Simulation summary

| formula | symmetry | case | theory | atomic volume [Å^3/atom] | experiment |
|---|---|---|---|---|---|
| CeRuP (cerium ruthenium phosphide) | I4_1md | - | GGA-PBE | 19.2 | - |
| zinc-blende InAs | F-43m | - | GGA-PBE | 29.6 | volume 27.79 Å³/atom (diffraction) |
| GaSeBr | Pnma | - | r2SCAN+rVV10 | 27.3 | - |
| intermetallic CoCuGa3 | P-3m1 | - | r²SCAN | 14.0 | - |
| Li2MnSn3O8 (lithium manganese tin oxide) | P2_1/c | - | r2SCAN+U | 12.4 | - |
| CaNiCuSi2 (calcium nickel copper silicide) | I-4m2 | - | r²SCAN | 15.6 | - |
| PtTcF8 (platinum technetium fluoride) | C2 | - | r²SCAN | 13.0 | - |
| intermetallic ScMg5Pt6Sn3 | P3m1 | - | GGA-PBE | 19.5 | - |
| BeMnWBr7 (beryllium manganese tungsten bromide) | C222_1 | - | r2SCAN+U+rVV10 | 29.6 | - |
| NaZnAuO2 | P4/nmm | - | HSE | 17.2 | - |
| ZrP2 (zirconium phosphide) | Pnma | - | r²SCAN | 16.8 | volume 16.69 Å³/atom (diffraction) |
| Li13 Sb3 Te2 | C2/m | - | r2SCAN+rVV10 | 19.2 | - |
| Tl2PbTe2 | P-3m1 | - | r2SCAN+rVV10 | 35.6 | - |
| CaMg2Bi2 | P-3m1 | - | DFT-LDA | 28.4 | volume 29.76 Å³/atom (diffraction) |
| Cu2ZnGa | Pnma | - | r²SCAN | 12.8 | - |
| HfNbC2 | P-3m1 | - | GGA-PBEsol | 12.2 | - |
| WSi (tungsten silicide) | Pm-3m | - | PET-OMAD-S (machine-learned potential) | 13.9 | - |
| Mo2O6·H2O | Cc | - | r²SCAN | 12.4 | - |
| ordered TiTa1.5Nb1.5C2 | P3m1 | -1% axial strain in the [0001] direction | PET-OMat-S (machine-learned potential) | 13.8 | - |
| Ac2 Cl1 In1 Se4 | C2/m | - | r2SCAN+rVV10 | 27.4 | - |
| Cr2AlNbSe6 (chromium aluminum niobium selenide) | R3 | +1.5% equibiaxial strain in (0001) | PET-OMat-S (machine-learned potential) | 21.3 | - |
| KHfF5 (potassium hafnium fluoride) | Cmcm | - | r²SCAN | 17.1 | - |
| antifluorite Na2S | - | at a pressure of 2 GPa | PET-MAD-S 1.6 (machine-learned potential) | 21.6 | Na2S (Fm-3m) at ambient pressure: volume 23.39 Å³/atom (diffraction) |
| Na6ZnO4 (sodium zinc oxide) | P6_3mc | - | r²SCAN | 12.9 | - |